| Formula | Symmetry | System | experiment | Theory | Remark | Result |
|---|---|---|---|---|---|---|
| orthorhombic CsLu7S11 | Cmce | - | a = 15.228, b = 13.357, c = 18.777 Å (293 K, diffraction, on the paper's own axes) | r2SCANh | - | length of lattice vector a 15.314 Å; b-axis length 13.371 Å; unit-cell parameter c 18.804 Å |
| tetragonal Ba2InO3F | P4/nmm | F vacancy (V_F) | - | r2SCAN with HSE06 band edges | further charges may be stable | emission bandwidth at 300 K for hole capture by a center of charge 0 0.56 eV |
| tetragonal Ni5Cu4 | I4/mmm | - | - | r2SCAN | metallic, and in good metals electrons carry most of the heat | Pugh's ratio B/G 2.52; compressional wave velocity 5.64 km s⁻¹; shear sound velocity 2.87 km s⁻¹; mean sound velocity vm 3.22 km s⁻¹; θD 433 K; minimum phonon thermal conductivity 1.3 W/(m K) |
| rhombohedral Ba2BiNbO6 | R-3 | - | - | r2SCAN | - | effective mass of conduction electrons within the a–b plane 0.64 m0; me*[001] 0.61 m0 |
| orthorhombic Cs5Cu3I2Cl6 | Cmcm | - | - | r2SCAN+rVV10 | - | number of electrons in occupied 3p states per Cl atom 5.7; DOS-weighted average of E − E_VBM over occupied Cl 3p states -3.47 eV |
| orthorhombic Ti3SnH2 | Ama2 | - | - | r2SCAN | - | volume 12.7 A^3/atom |
| FrLiCmO3 | Cmcm | - | - | HSE06 | - | theoretical minimum vertical gap between the valence and conduction bands 0.70 eV |
| orthorhombic BaGa4Te7 | Pmn21 | - | - | r2SCAN+rVV10 | - | net spin moment 0.00 μB/atom |